Simulation summary

Formula  Space group  Case  Functional  Remark  Result  measured
Lu<sub>8</sub>Te  P-62m  -  r2SCAN  -  volume 28 Å³ per atom  volume 28.74 Å³/atom (diffraction)
YBi<sub>2</sub>Cu<sub>2</sub>O<sub>4</sub>Se<sub>2</sub>  I4/mmm  -  r²SCAN+rVV10  -  theoretical band gap 0.0 eV  -
Ni3Sb  Pm-3m  -  HSE06  -  lowest optical phonon at the zone centre (negative if imaginary) 151.2 cm⁻¹  -
LiTl<sub>2</sub>AlF<sub>6</sub>  Fm-3m  -  SevenNet-l3i5 (machine-learned potential)  -  elastic constant C11 42.50 GPa; elastic constant C12 48.97 GPa; elastic constant C44 29.57 GPa  -
HfNiRu<sub>2</sub>B  P4/mmm  -  r2SCAN  -  mean Bader charge (Hf) 1.77 e; mean Bader charge (Ni) -0.23 e; mean Bader charge (Ru) -0.62 e; mean Bader charge (B) -0.30 e  -
Cu<sub>2</sub>SiSe<sub>3</sub>  Cc  electrons in the conduction band  r²SCAN+SOC  The undoped crystal's own electrons and holes change the coefficient by 10 μV/K or more up to 10¹⁸ per cm³ at 900 K, and the second set's often at heavier doping and lower temperature too. Those values hang on the gap, and on giving electrons and holes the same relaxation time. r2SCAN usually makes a gap too narrow. HSE06 gives these bands a gap of 1.37 eV  Seebeck coefficient at 900 K (doping 1e+18 per cm³) -320 μV/K; Seebeck coefficient at 900 K (doping 1e+19 per cm³) -261 μV/K; Seebeck coefficient at 900 K (doping 1e+20 per cm³) -158 μV/K; Seebeck coefficient at 900 K (doping 1e+21 per cm³) -89 μV/K  -
C<sub>12</sub>H<sub>17</sub>NO<sub>4</sub>S  P2<sub>1</sub>  -  r²SCAN+rVV10 shifted to the HSE06 gap  -  refractive index at long wavelengths 1.69; electronic permittivity 2.85; refractive index at 589 nm 1.71; birefringence at long wavelengths 0.126; birefringence at 589 nm 0.139; Abbe number 36  -
Ag8GeS6  Pmn21  -  r2SCAN  -  formation energy -0.2 eV per atom  Ag8GeS6 (Pna21): formation enthalpy -288 kJ/mol (at 298 K, by electromotive force measurements)
a-Ga<sub>14</sub>Si<sub>6</sub>Te<sub>80</sub>  -  -  r²SCAN+rVV10  a learned potential made the glass  density 5.346 g/cm³; Young's modulus 20.544 GPa; mean coordination 2.657; mean bond length 2.706 Å; formation energy -0.042 eV/atom  -
Mg2SnSiP4  I-4  -  r2SCAN  -  Frohlich binding (hole) 23 meV; Frohlich binding (electron) 17 meV  -
CaRh<sub>2</sub>S<sub>6</sub>  P-31m  -  r²SCAN+SOC  -  volume 19 Å³ per atom  -
cubic MnO (100)/cubic Si (100) heterojunction  -  -  r²SCAN+rVV10 with HSE06 band edges  -  valence offset (film less substrate) -1.13 eV; conduction offset (film less substrate) 0.768 eV  -